Computed values

| Formula | Space group | Case | Functional | Result | measured |
|---|---|---|---|---|---|
| tetragonal AgI | P4/nmm | carriers: both | PBEsol, with HSE06's band energies | electron mobility from full matrix elements, along the best axis 150 cm²/(V s); electron mobility in the basal plane, where the crystal is tetragonal, trigonal or hexagonal 120 cm²/(V s); electron mobility along c, where the crystal is tetragonal, trigonal or hexagonal 150 cm²/(V s); weighted electron mobility, the mobility times the density-of-states mass to the power 3/2 15 cm²/(V s); momentum relaxation time of electrons 18 fs; size of the Seebeck coefficient with 10¹⁸ electrons per cm³, by that model 320 μV/K | - |
| Ti₆Ru₇Al₁₆ | Fm3̄m | - | r2SCAN | highest mode slope 4.9 cm-1/GPa; highest mode Gruneisen parameter 1.85; least Gruneisen parameter of modes from 50 cm-1 -0.2; bulk modulus 152 GPa | - |
| BaZrS₃ | C2/m | - | r2SCAN+rVV10 | elastic constant (C11) 75.1 GPa; elastic constant (C12) 25.4 GPa; elastic constant (C13) 19.0 GPa; elastic constant (C22) 83.7 GPa; elastic constant (C23) 19.6 GPa; elastic constant (C33) 144 GPa | - |
| lenaite (AgFeS₂) | - | - | HSE06 | calculated band gap 1.9 eV | AgFeS2 (I-42d): band gap 0.88 eV (nanostructure, optical measurements on nanowire ensembles) |
| LiBa₄Ga₅Se₁₂ | P4̄2₁c | - | PBE0 | calculated least direct gap 3.54 eV | - |
| MgPdPtIn | F4̄3m | - | r2SCAN | interband ε2 (3 eV) 7.8; interband ε2 (5 eV) 5.7 | - |
| Ba₂PtCu | R3m | - | r2SCAN+rVV10 | layer strain when freed 0.4 %; layer spacing in the crystal 8.32 Å; shortest contact between layers 5.00 Å | - |
| Sr₃GeO₄(O₂) | Pbcn | - | r2SCAN | hole self-trapping energy 1.17 eV; depth of the self-trapped hole's level 2.45 eV | - |